Simulation summary

| Crystal | Symmetry | System | Method | Result | expt. |
|---|---|---|---|---|---|
| orthorhombic MgSiN2 | Pna21, no. 33 | oxygen substitutional on nitrogen, Wyck. 4a, frac. coords. 0.05 0.6 0.36, most defect-favoring growth limit | r2SCAN with HSE06 band edges | formation energy with Fermi level at valence band top (charge +1) -2.16 eV; formation energy with Fermi level at valence band top (charge -1) 7.64 eV; formation energy with Fermi level at valence band top (charge -2) 13.64 eV | - |
| SnBr2 | Pnma | +3% uniaxial strain along [001] | evGW@r2SCAN | calculated smallest direct gap 3.786 eV | unstrained SnBr2 (Pnma): band gap 3.4 eV (powder, 300 K, diffuse reflectance) |
| Nb3O(10-10) slab | R-3c, no. 167 | - | r2SCAN | surface energy 2.11 J/m2 | - |
| K3NpP2O8 | P21/m, no. 11 | - | r2SCAN | magnetisation 0.23 T | - |